{"formula": "tetragonal RhCu₄", "sg": "I4/mmm", "xc": "r2SCAN", "mean atomic volume [A^3/atom]": 12}
{"formula": "tetragonal YPd₂Ge₂", "sg": "I4/mmm", "case": "+0.5% uniaxial strain along [100]", "xc": "r2SCAN", "mean atomic volume [A^3/atom]": 18}
{"formula": "tetragonal K₂CaMgF₆", "sg": "P4/mmm", "xc": "r2SCAN", "mean atomic volume [A^3/atom]": 15}
{"formula": "orthorhombic NaBaRh₄P₄", "sg": "Cmmm", "xc": "r2SCAN", "mean atomic volume [A^3/atom]": 19}
{"formula": "orthorhombic CaMnO₂", "sg": "Pmmm", "case": "3 + 3 superlattice", "xc": "SevenNet-0 (machine-learned potential)", "mean atomic volume [A^3/atom]": 13}
{"formula": "monoclinic La₂Fe₃B₅", "sg": "C2", "xc": "r2SCAN", "mean atomic volume [A^3/atom]": 13}
{"formula": "tetragonal WMo₂B₂", "sg": "P4/mbm", "xc": "r2SCAN", "mean atomic volume [A^3/atom]": 11}
{"formula": "tetragonal BaIrSi", "sg": "P4/nmm", "xc": "r2SCAN+rVV10", "mean atomic volume [A^3/atom]": 28}
{"formula": "KN3", "sg": "P4/mmm", "xc": "HSE06", "mean atomic volume [A^3/atom]": 18, "observed": "KN3 (I4/mcm): volume = 16.62 Å³/atom (diffraction)"}
{"formula": "Sc2AlTl", "sg": "Fm-3m", "xc": "PET-OMat-S (machine-learned potential)", "mean atomic volume [A^3/atom]": 22}
{"formula": "orthorhombic Cs₂ZrBi₂", "sg": "Ibam", "xc": "r2SCAN+rVV10", "mean atomic volume [A^3/atom]": 48}
{"formula": "TiRhCoGe", "sg": "R3m", "case": "+0.8% biaxial strain in the (0001) plane", "xc": "SevenNet-l3i5 (machine-learned potential)", "mean atomic volume [A^3/atom]": 14}
{"formula": "monoclinic Rb₂ReF₇", "sg": "C2/c", "xc": "r2SCAN", "mean atomic volume [A^3/atom]": 17}
{"formula": "orthorhombic AgCdAlTe₃", "sg": "C222", "xc": "r2SCANh", "mean atomic volume [A^3/atom]": 32}
{"formula": "Co2AlSn2", "sg": "P-3m1", "case": "-1% biaxial strain in the (10-10) plane", "xc": "HSE06", "mean atomic volume [A^3/atom]": 15}
{"formula": "orthorhombic F", "sg": "Pbca", "xc": "LDA", "mean atomic volume [A^3/atom]": 12}
{"formula": "tetragonal Zr₈NiPtGa₂", "sg": "P422", "xc": "r2SCAN", "mean atomic volume [A^3/atom]": 20}
{"formula": "tetragonal Sc₄ZrRh", "sg": "P4/mmm", "xc": "r2SCAN", "mean atomic volume [A^3/atom]": 22}
{"formula": "TaNb2P3", "sg": "Imm2", "xc": "optB88-vdW", "mean atomic volume [A^3/atom]": 16}
{"formula": "SrCuF6", "sg": "R-3m", "xc": "r2SCAN", "mean atomic volume [A^3/atom]": 12}
{"formula": "monoclinic Cs₂KNpO₄", "sg": "P2/m", "xc": "r2SCAN", "mean atomic volume [A^3/atom]": 21}
{"formula": "monoclinic Sn₃GeS₈", "sg": "C2", "xc": "r2SCAN", "mean atomic volume [A^3/atom]": 28}
{"formula": "trigonal YBiO₂S", "sg": "P3m1", "xc": "PET-OMAD-S (machine-learned potential)", "mean atomic volume [A^3/atom]": 17}
{"formula": "SrMgS2O8", "sg": "R-3", "case": "-1.5% biaxial strain in the (0001) plane", "xc": "PBEsol", "mean atomic volume [A^3/atom]": 12}